Simulation summary

- BaCa3S4 (Pm-3m): PET-OMAD-S (machine-learned potential) coefficient of linear expansion at 300 K averaged over the three principal axes 15.16 10⁻⁶/K, Grüneisen parameter at 300 K 1.620, C$_p$ at 300 K 192.56 J/(mol K), entropy (298.15 K) 268.96 J/(mol K)
- aluminium arsenide (AlAs): PET-OMAD-S (machine-learned potential) coefficient of linear expansion at 300 K averaged over the three principal axes 3.967 10⁻⁶/K, Grüneisen parameter at 300 K 0.500, C$_p$ at 300 K 44.38 J/(mol K), entropy (298.15 K) 56.24 J/(mol K); vs measured: linear thermal expansion coefficient 5.2 10⁻⁶/K (sphalerite, 300 to 1100 K, mean, from lattice parameter data), Grüneisen parameter 0.66 (high-temperature value, thermal expansion), heat capacity 45.8 J/(mol K) (zincblende, single crystal), standard entropy 60.2 J/(mol K) (cubic, 298 K)
- rock-salt ZrC (Fm-3m): PET-OMAD-S (machine-learned potential) coefficient of linear expansion at 300 K averaged over the three principal axes 4.339 10⁻⁶/K, Grüneisen parameter at 300 K 1.203, C$_p$ at 300 K 38.22 J/(mol K), entropy (298.15 K) 34.78 J/(mol K); vs measured: linear thermal expansion coefficient 6.66 10⁻⁶/K (cubic), heat capacity 37.8 J/(mol K) (B1), standard entropy 33.3 J/(mol K) (298 K)
- cubic BaF2 (Fm-3m): PET-OMAD-S (machine-learned potential) coefficient of linear expansion at 300 K averaged over the three principal axes 20.64 10⁻⁶/K, Grüneisen parameter at 300 K 1.903, C$_p$ at 300 K 72.54 J/(mol K), entropy (298.15 K) 98.88 J/(mol K); vs measured: Grüneisen parameter 1.57 (high-temperature value, thermal expansion), heat capacity 71.1 J/(mol K) (300.7 K), standard entropy 96.39 J/(mol K) (298.15 K, evaluated compilation)
- B$_6$Sb$_5$As (Cm, No. 8): PET-OMAD-S (machine-learned potential) coefficient of linear expansion at 300 K averaged over the three principal axes 4.428 10⁻⁶/K, Grüneisen parameter at 300 K 0.765, C$_p$ at 300 K 224.9 J/(mol K), entropy (298.15 K) 251.2 J/(mol K)
- B2 ruthenium monoaluminide (RuAl): PBEsol coefficient of linear expansion at 300 K averaged over the three principal axes 7.910 10⁻⁶/K, Grüneisen parameter at 300 K 1.837, C$_p$ at 300 K 45.88 J/(mol K), entropy (298.15 K) 50.60 J/(mol K)
- Zr$_3$TiN$_4$ (Pm-3m, No. 221): PBEsol coefficient of linear expansion at 300 K averaged over the three principal axes 6.465 10⁻⁶/K, Grüneisen parameter at 300 K 1.820, C$_p$ at 300 K 159.60 J/(mol K), entropy (298.15 K) 148.08 J/(mol K)
- zinc-blende aluminum monophosphide (AlP) (F-43m, No. 216): PET-OMAD-S (machine-learned potential) coefficient of linear expansion at 300 K averaged over the three principal axes 2.854 10⁻⁶/K, Grüneisen parameter at 300 K 0.423, C$_p$ at 300 K 41.46 J/(mol K), entropy (298.15 K) 42.96 J/(mol K); vs measured: linear thermal expansion coefficient 4.5 10⁻⁶/K (zinc blende), heat capacity 42.2 J/(mol K) (zincblende), standard entropy 11.3 cal/(mol K) (298 K)
- c-boron nitride (BN), at 10 GPa: PET-OMAD-S (machine-learned potential) coefficient of linear expansion at 300 K averaged over the three principal axes 1.575 10⁻⁶/K, Grüneisen parameter at 300 K 0.804, C$_p$ at 300 K 16.340 J/(mol K), entropy (298.15 K) 6.930 J/(mol K); vs measured: BN (cubic (cBN), F-43m) at ambient pressure: linear thermal expansion coefficient 4.9 10⁻⁶/K (298 to 1273 K); BN (cubic, F-43m) at ambient pressure: heat capacity 15.6 J/(mol K); BN (phase not stated) at ambient pressure: standard entropy 3.54 cal/(mol K) (298 K)
- Cu$_2$AlGaSe$_4$ (I-4, No. 82): PBEsol coefficient of linear expansion at 300 K averaged over the three principal axes 7.179 10⁻⁶/K, Grüneisen parameter at 300 K 0.852, C$_p$ at 300 K 187.20 J/(mol K), entropy (298.15 K) 279.04 J/(mol K)
- sodium iodide (NaI) (Fm-3m, No. 225): PBE coefficient of linear expansion at 300 K averaged over the three principal axes 47.42 10⁻⁶/K, Grüneisen parameter at 300 K 1.847, C$_p$ at 300 K 52.98 J/(mol K), entropy (298.15 K) 101.10 J/(mol K); vs measured: linear thermal expansion coefficient 45.5 10⁻⁶/K (NaCl structure, 290 K, optical interference), Grüneisen parameter 1.71 (high-temperature limit, thermal expansion data), heat capacity 54.4 J/(mol K) (1858 data), standard entropy 98.5 J/(mol K) (298 K)
- B1 scandium monosulphide (ScS), at 5 GPa: PBEsol coefficient of linear expansion at 300 K averaged over the three principal axes 9.826 10⁻⁶/K, Grüneisen parameter at 300 K 1.714, C$_p$ at 300 K 45.26 J/(mol K), entropy (298.15 K) 49.62 J/(mol K)
- fcc calcium metal (Ca) (Fm-3m, No. 225): PBEsol coefficient of linear expansion at 300 K averaged over the three principal axes 20.03 10⁻⁶/K, Grüneisen parameter at 300 K 1.051, C$_p$ at 300 K 25.60 J/(mol K), entropy (298.15 K) 42.20 J/(mol K); vs measured: linear thermal expansion coefficient 22.5 10⁻⁶/K (298 K), Grüneisen parameter 1.14 (fcc), heat capacity 25 J/(mol K) (273 to 373 K, mean over range), standard entropy 41.6 J/(mol K) (298.15 K)
- zinc-blende InSb (F-43m), at 2 GPa: PBEsol coefficient of linear expansion at 300 K averaged over the three principal axes 2.469 10⁻⁶/K, Grüneisen parameter at 300 K 0.321, C$_p$ at 300 K 48.22 J/(mol K), entropy (298.15 K) 88.00 J/(mol K); vs measured: InSb (F-43m) at ambient pressure: Grüneisen parameter 0.8, heat capacity 49.2 J/(mol K), standard entropy 20.95 cal/(mol K) (298 K); InSb (I, F-43m) at ambient pressure: linear thermal expansion coefficient 5.04 10⁻⁶/K (single crystal, 300 K)
- LuTiN2 (P4/mmm): PBEsol coefficient of linear expansion at 300 K averaged over the three principal axes 10.33 10⁻⁶/K, Grüneisen parameter at 300 K 2.371, C$_p$ at 300 K 82.12 J/(mol K), entropy (298.15 K) 82.20 J/(mol K)
- common salt (NaCl): PBEsol coefficient of linear expansion at 300 K averaged over the three principal axes 38.17 10⁻⁶/K, Grüneisen parameter at 300 K 1.653, C$_p$ at 300 K 50.54 J/(mol K), entropy (298.15 K) 71.92 J/(mol K); vs measured: linear thermal expansion coefficient 40 10⁻⁶/K (halite, 273 to 373 K), Grüneisen parameter 1.63 (derived from expansion, compressibility and heat capacity), heat capacity 50.5 J/(mol K) (298 K), standard entropy 72.13 J/(mol K) (halite, 298 K)